Calculated properties

PBEsol gives Ga3AlSbP3 in Pm, no. 6 (lattice parameters set to Ga3AlSbAs3 values) (remark: without LO-TO splitting) a highest-frequency Γ mode without LO–TO splitting of 352 cm^-1. PBE+U predicts that CoTiO3 in R-3, no. 148 (remark: without LO-TO splitting) has a highest-frequency Γ mode without LO–TO splitting of 667 cm^-1. As measured, it has a highest zone-centre phonon of 693 cm⁻¹ (ilmenite, single crystal, 300 K, polarized Raman scattering). r²SCAN+rVV10 predicts that Ba2SnTe3 in P-3m1, no. 164 (remark: without LO-TO splitting) has a highest-frequency Γ mode without LO–TO splitting of 130 cm^-1. r2SCAN gives AgMgAsO4 in I-4, no. 82 (remark: without LO-TO splitting) a highest-frequency Γ mode without LO–TO splitting of 849 cm^-1. r2SCAN gives PbSi7C2Ge6 in Imm2, no. 44 (-0.8% [001] uniaxial strain) (remark: without LO-TO splitting) a highest-frequency Γ mode without LO–TO splitting of 635 cm^-1. PBEsol predicts that Sr2ZrPt3Sb4 in P-4m2, no. 115 (remark: without LO-TO splitting) has a highest-frequency Γ mode without LO–TO splitting of 220 cm^-1. PET-OMAD-S (machine-learned potential) gives PbCd3S4 in Cm, no. 8 (remark: without LO-TO splitting) a highest-frequency Γ mode without LO–TO splitting of 308 cm^-1. SevenNet-0 (machine-learned potential) gives Fe2TaGe in Fm-3m, no. 225 (remark: without LO-TO splitting) a highest-frequency Γ mode without LO–TO splitting of 156 cm^-1.